DFT results

* (102) monoclinic BiY2O5 surface in P21/c, terminated by a half-occupied layer of Y over YBi: r²SCAN isotropic surface stress f (tensile positive) 0.8 N/m
* orthorhombic Cu2Pd2Sr3Ge4 in Immm: r²SCAN electronic DOS at the Fermi energy 0.49 per eV per atom
* tetragonal Zn2Rh2Ir2TiTa in P-4m2, m/n superlattice, m = 2, n = 2: r²SCAN formation energy per atom -0.74 eV/atom
* rhombohedral BiHgAs in R3m: r2SCAN+rVV10 maximum ρλ over the transport axes 49.5 ×10⁻¹⁶ Ω m²
* tetragonal Ta2S in P4/nmm: optB86b-vdW density ρ 12.95 g/cm³, decomposition energy (negative if stable) 40 meV atom⁻¹, DOS at the Fermi level 0.65 per eV per atom
* Sc4RhNi2 in R-3m, (0001) surface, 14.4 Å film: LDA WF 2.02 eV
* orthorhombic Zr4BaN6 in Cmcm: r2SCAN shifted to the HSE06 gap zero-frequency electronic refractive index 2.94, ion-clamped dielectric constant 8.63, RI at 589 nm 3.28, birefringence in the long-wavelength limit 0.186, refractive-index anisotropy at 589 nm 0.307, direct absorption edge (α = 1 μm⁻¹) 1.37 eV
* orthorhombic Cu2PdZr in Cmcm: r²SCAN minimum Cu–Cu interatomic distance 2.44 Å, Zr–Pd nearest-neighbor distance 2.66 Å
* orthorhombic Rh2La5Ge in Fmmm, neutral La-on-Rh antisite (La_Rh), 32 atoms/cell: r²SCAN DOS within ~0.4 eV of EF 0.923 states/eV per atom
* BaPbUCoO6 in I-4m2: PBEsol highest spin moment of any atom 0.934 μB
* BiCuS in P1: r²SCAN formation energy per atom -0.17 eV/atom
* trigonal BiSrAsO6 in P312: MACE-MPA-0 (machine-learned potential) mean atomic volume 14.8 Å^3/atom
* Sc2S3 in C2/m: vdW-DF-cx calculated band-gap energy 0.96 eV [experimental value: Sc2S3 (Fddd): band gap = 2.8 eV]
* tetragonal Rh3Zr2Mg in P4/mmm: PET-OMat-S (machine-learned potential) lowest optical-branch frequency at the BZ center (negative for an imaginary mode) 77.35 1/cm
* (01-12) rhombohedral SrBa2TeO6 surface in R-3, terminated by O over 2 Ba, from the bulk band edges: r²SCAN surface ionization energy 4.48 eV
* orthorhombic ZnCa2P in Amm2: r²SCAN Vzz(Zn) -2.47 ×10²¹ V/m², EFG asymmetry parameter η at the Zn site 0.96, size of the Zn NMR quadrupolar coupling CQ 7.27 MHz, highest nuclear quadrupole resonance frequency of zinc 1.94 MHz, Vzz(P) -2.72 ×10²¹ V/m², EFG asymmetry parameter η at the P site 0.35
* tetragonal SrHBr (001)/cubic Gd2O3 (110) junction: r2SCAN+rVV10 work of separation 0.405 J/m², shortest interfacial contact distance 2.30 Å, interface dipole 0.753 eV
* tetragonal CuNiCo2 in I-4m2: PBEsol+DMFT maximum long-time d-shell magnetic moment in the paramagnetic phase 1.137 μB, highest instantaneous on-site magnetic moment of the d electrons 1.687 μB, mass enhancement factor 2.901
* hexagonal Ga2InAu2 in P63/mmc: r²SCAN modulus of rigidity 23.1 GPa, Young's modulus 63.9 GPa, Poisson coefficient 0.38, density ρ 10.7 g/cm³, B 89.9 GPa, universal elastic anisotropy (AU) 1.3
* BiIn2SbTe6 in Pm, +1.5% biaxial strain in the (001) plane: r2SCAN+D3(BJ) lowest optical-branch frequency at the BZ center (negative for an imaginary mode) 28.87 1/cm
* monoclinic Sn3SrS4 in Pm: r2SCAN+rVV10 vibrational contribution to the free energy at 50 K 27 meV atom⁻¹, vibrational contribution to the free energy at 100 K 21 meV atom⁻¹, vibrational contribution to the free energy at 298 K -36 meV atom⁻¹, vibrational contribution to the free energy at 600 K -183 meV atom⁻¹, vibrational contribution to the free energy at 1000 K -439 meV atom⁻¹
* orthorhombic BaZnOS (010)/tetragonal CuAlS2 (101) junction: r2SCAN+rVV10 work of separation 0.73 J/m², shortest interfacial contact distance 2.34 Å, interface dipole -1.61 eV
* tetragonal Ga3Ir4Ge in P4/mmm: r²SCAN lowest optical-branch frequency at the BZ center (negative for an imaginary mode) 54.47 1/cm
* monoclinic OsTl2Br2Cl4 in C2/m: r2SCAN+rVV10 electron DOS effective mass 6.1 m0, NC (300 K) 3.8e+20 per cm³, E(next same-spin CB) − E(lowest CB) 0.04 eV, effective mass of a hole (m*h) 3.7 m0, hole DOS mass mdh 4.6 m0, effective DOS Nv (T = 300 K) 2.4e+20 per cm³
* monoclinic Zn2CuK3F9 in C2/m: r2SCAN shifted to the HSE06 gap zero-frequency electronic refractive index 1.47, ion-clamped dielectric constant 2.17, RI at 589 nm 1.48, birefringence in the long-wavelength limit 0.024, refractive-index anisotropy at 589 nm 0.026, constringence 72
* AgMnCl3 in R-3: HSE06 calculated smallest valence-to-conduction band separation at the same k-point 4.03 eV
* triclinic Fe3Mn3Te2O16 in P1: HSE06 max abs(m) in Fe atomic spheres 3.98 μB, max abs(m) in Mn atomic spheres 3.30 μB, max abs(m) in O atomic spheres 0.22 μB
* body-centered tetragonal In (110)/rock-salt PaN (110) junction: r2SCAN+rVV10 work of separation 1.68 J/m², shortest interfacial contact distance 2.43 Å, contact potential difference 1.38 eV
* cubic Au2S (gold(I) sulfide) in Pn-3m, +1.6% uniaxial deformation along [111], cell otherwise fixed: HSE06 calculated Eg^dir 3.055 eV, strain energy Es 1.555 meV atom⁻¹, σ_uniaxial (tensile > 0) 1.294 GPa
* wolframite indium tantalate in P2/c, (001)-plane biaxial strain: +0.5%: PBEsol (remark: without LO-TO splitting) highest optical phonon frequency at Γ 795 1/cm [experimental value: unstrained InTaO4 (P2/c): highest zone-centre phonon = 829 cm⁻¹ (powder, Raman scattering)]
* hexagonal Ag5Y3 in P-62m: r²SCAN width of the hyperbolic frequency range 0.00 eV, mean imaginary dielectric constant ε₂ due to interband transitions at wavelengths of 800 to 2500 nm 42
* tetragonal Zr8Sc in I4/mmm: r²SCAN ⟨q_Bader⟩(Sc) 1.16 e, ⟨q_Bader⟩(Zr) -0.14 e